At the r²SCAN+rVV10 level, LiB (P6_3/mmc, hexagonal) shows a computed bandgap of 0.00 eV.
At the r²SCAN level, CaMnSi (P4/nmm, tetragonal) shows a computed bandgap of 0.12 eV.
According to r²SCAN+rVV10, SiOSe (P2_1/c, monoclinic) has a computed bandgap of 3.71 eV.
At the r²SCAN+rVV10 level, Tl3NbO4 (Imm2, orthorhombic) shows a computed bandgap of 2.64 eV.
According to r²SCAN, RbReF6 (R-3m) has a computed bandgap of 0.34 eV.
According to HSE06, LiBiO2 (C2/c) has a computed bandgap of 2.31 eV.
At the GW (G0W0 from PBEsol) level, SrMgO2 (P4/mmm) shows a computed bandgap of 3.46 eV.
According to DD-r²SCANH, LiBO2 (P2_1, monoclinic) has a computed bandgap of 9.73 eV. As measured, LiBO2 (P21/c) has an optical gap of 7.56 eV (vacuum-UV transmission cutoff).
According to r²SCAN+D3, NaNH2 (Cmcm, orthorhombic) has a computed bandgap of 3.30 eV.
At the HSE06@PBE level, ZrSiO4 (R-3m, rhombohedral) (at 6 GPa) shows a computed bandgap of 5.23 eV. When ZrSiO4 (amorphous) at ambient pressure is measured, the band gap is 6.0 eV.
According to HSE06, GaIBr2Cl2 (P2/c, monoclinic) has a computed bandgap of 2.91 eV.
According to HSE06+D3, IrPSe (Pca2_1, orthorhombic) has a computed bandgap of 2.09 eV.